First-principles data

[r2SCAN] 6R-CaGe2 (R-3m) (remark: metallic, and in good metals electrons carry most of the heat): K/μ = 1.44, longitudinal acoustic velocity = 5.00 km/s, shear wave velocity = 3.00 km/s, Debye velocity = 3.32 km/s, Debye temperature = 345 K, minimum lattice thermal conductivity = 0.75 W/mK
[r2SCAN] BaPtGa6 (P4/mmm) (remark: metallic, and in good metals electrons carry most of the heat): K/μ = 2.02, longitudinal acoustic velocity = 4.01 km/s, shear wave velocity = 2.19 km/s, Debye velocity = 2.44 km/s, Debye temperature = 267 K, minimum lattice thermal conductivity = 0.63 W/mK
[r2SCAN] Pd₆AuIn (C2/m, monoclinic) (remark: metallic, and in good metals electrons carry most of the heat): K/μ = 3.52, longitudinal acoustic velocity = 4.31 km/s, shear wave velocity = 1.96 km/s, Debye velocity = 2.21 km/s, Debye temperature = 262 K, minimum lattice thermal conductivity = 0.73 W/mK
[r2SCAN] Ba9Zn4N (I4/m) (remark: metallic, and in good metals electrons carry most of the heat): K/μ = 2.28, longitudinal acoustic velocity = 2.42 km/s, shear wave velocity = 1.27 km/s, Debye velocity = 1.42 km/s, Debye temperature = 125 K, minimum lattice thermal conductivity = 0.24 W/mK
[r2SCAN] BaPt2Al3 (Cmcm) (remark: metallic, and in good metals electrons carry most of the heat): K/μ = 1.96, longitudinal acoustic velocity = 4.60 km/s, shear wave velocity = 2.54 km/s, Debye velocity = 2.83 km/s, Debye temperature = 310 K, minimum lattice thermal conductivity = 0.73 W/mK
[r2SCAN] Eu4Mg3H14 (P-62m): K/μ = 1.47, longitudinal acoustic velocity = 4.37 km/s, shear wave velocity = 2.61 km/s, Debye velocity = 2.89 km/s, Debye temperature = 377 K, minimum lattice thermal conductivity = 1.0 W/mK
[r2SCAN+rVV10] Zr(HPO3)2 (P-3m1): K/μ = 1.62, longitudinal acoustic velocity = 5.17 km/s, shear wave velocity = 3.01 km/s, Debye velocity = 3.34 km/s, Debye temperature = 431 K, minimum lattice thermal conductivity = 1.2 W/mK
[r2SCAN] Cr2Rh2N (R-3m) (remark: metallic, and in good metals electrons carry most of the heat): K/μ = 1.60, longitudinal acoustic velocity = 6.46 km/s, shear wave velocity = 3.77 km/s, Debye velocity = 4.18 km/s, Debye temperature = 551 K, minimum lattice thermal conductivity = 1.5 W/mK
[r2SCAN] La₃Co₂Ge₄ (C2/m, monoclinic) (remark: metallic, and in good metals electrons carry most of the heat): K/μ = 1.64, longitudinal acoustic velocity = 4.36 km/s, shear wave velocity = 2.53 km/s, Debye velocity = 2.81 km/s, Debye temperature = 300 K, minimum lattice thermal conductivity = 0.68 W/mK
[r2SCAN] MgGa₂SiN₄ (I-42m, tetragonal): K/μ = 1.74, longitudinal acoustic velocity = 8.54 km/s, shear wave velocity = 4.87 km/s, Debye velocity = 5.41 km/s, Debye temperature = 725 K, minimum lattice thermal conductivity = 2.1 W/mK
[r2SCAN] Cu₅Al (C2/m, monoclinic) (remark: metallic, and in good metals electrons carry most of the heat): K/μ = 2.93, longitudinal acoustic velocity = 5.29 km/s, shear wave velocity = 2.56 km/s, Debye velocity = 2.88 km/s, Debye temperature = 376 K, minimum lattice thermal conductivity = 1.1 W/mK
[r2SCAN] La₅Zn₄Sn (P4/mmm, tetragonal) (remark: metallic, and in good metals electrons carry most of the heat): K/μ = 2.01, longitudinal acoustic velocity = 3.56 km/s, shear wave velocity = 1.95 km/s, Debye velocity = 2.17 km/s, Debye temperature = 215 K, minimum lattice thermal conductivity = 0.46 W/mK
[r2SCAN+rVV10] EuZn2Sb2 (P-3m1) (remark: metallic, and in good metals electrons carry most of the heat): K/μ = 2.55, longitudinal acoustic velocity = 3.42 km/s, shear wave velocity = 1.73 km/s, Debye velocity = 1.94 km/s, Debye temperature = 196 K, minimum lattice thermal conductivity = 0.44 W/mK
[r2SCAN] cuspidine-type Gd₄Ga₂O₉: K/μ = 1.93, longitudinal acoustic velocity = 5.33 km/s, shear wave velocity = 2.95 km/s, Debye velocity = 3.29 km/s, Debye temperature = 401 K, minimum lattice thermal conductivity = 1.1 W/mK
[r2SCAN] ZrNi4Al3 (R-3m) (remark: metallic, and in good metals electrons carry most of the heat): K/μ = 2.32, longitudinal acoustic velocity = 6.20 km/s, shear wave velocity = 3.24 km/s, Debye velocity = 3.63 km/s, Debye temperature = 457 K, minimum lattice thermal conductivity = 1.3 W/mK
[r2SCAN] wurtzite-derived orthorhombic ZnSnN₂ (Pna2₁, orthorhombic): K/μ = 2.15, longitudinal acoustic velocity = 6.12 km/s, shear wave velocity = 3.28 km/s, Debye velocity = 3.66 km/s, Debye temperature = 458 K, minimum lattice thermal conductivity = 1.2 W/mK
[r2SCAN] Sc3Hf2Sb3 (P63/mcm) (remark: metallic, and in good metals electrons carry most of the heat): K/μ = 1.90, longitudinal acoustic velocity = 4.54 km/s, shear wave velocity = 2.52 km/s, Debye velocity = 2.81 km/s, Debye temperature = 297 K, minimum lattice thermal conductivity = 0.67 W/mK
[r2SCAN] Sr₂MgNiIn₆ (P-3m1, trigonal) (remark: metallic, and in good metals electrons carry most of the heat): K/μ = 2.14, longitudinal acoustic velocity = 3.51 km/s, shear wave velocity = 1.88 km/s, Debye velocity = 2.10 km/s, Debye temperature = 210 K, minimum lattice thermal conductivity = 0.46 W/mK
[r2SCAN] Sr₅Tl₃ (I4/mcm, tetragonal) (remark: metallic, and in good metals electrons carry most of the heat): K/μ = 2.01, longitudinal acoustic velocity = 2.61 km/s, shear wave velocity = 1.43 km/s, Debye velocity = 1.59 km/s, Debye temperature = 139 K, minimum lattice thermal conductivity = 0.26 W/mK
[r2SCAN] T-La₂CuO₄ (I4/mmm, tetragonal): K/μ = 2.37, longitudinal acoustic velocity = 5.94 km/s, shear wave velocity = 3.09 km/s, Debye velocity = 3.45 km/s, Debye temperature = 432 K, minimum lattice thermal conductivity = 1.2 W/mK [observed: La2CuO4 (Cmce): transverse speed of sound = 2.84 km/s (ceramic), Debye temperature = 385 K (calorimetric, quoted from Junod's 1989 specific-heat review); La2CuO4 (orthorhombic, Cmce): longitudinal speed of sound = 5.05 km/s (single crystal, average derived from single-crystal elastic constants, resonant ultrasound)]
[r2SCAN] Zr₄InN (P2/m, monoclinic) (remark: metallic, and in good metals electrons carry most of the heat): K/μ = 2.23, longitudinal acoustic velocity = 5.28 km/s, shear wave velocity = 2.80 km/s, Debye velocity = 3.13 km/s, Debye temperature = 345 K, minimum lattice thermal conductivity = 0.83 W/mK
[r2SCAN] Ni₉GaSi₂ (P4/mmm, tetragonal) (remark: metallic, and in good metals electrons carry most of the heat): K/μ = 2.03, longitudinal acoustic velocity = 6.64 km/s, shear wave velocity = 3.62 km/s, Debye velocity = 4.04 km/s, Debye temperature = 548 K, minimum lattice thermal conductivity = 1.6 W/mK
[r2SCAN] HfTi₂As (Cmcm, orthorhombic) (remark: metallic, and in good metals electrons carry most of the heat): K/μ = 1.77, longitudinal acoustic velocity = 5.43 km/s, shear wave velocity = 3.08 km/s, Debye velocity = 3.43 km/s, Debye temperature = 393 K, minimum lattice thermal conductivity = 0.96 W/mK
[r2SCAN] Sc2SnS4 (Cmcm): K/μ = 1.89, longitudinal acoustic velocity = 5.36 km/s, shear wave velocity = 2.99 km/s, Debye velocity = 3.33 km/s, Debye temperature = 356 K, minimum lattice thermal conductivity = 0.82 W/mK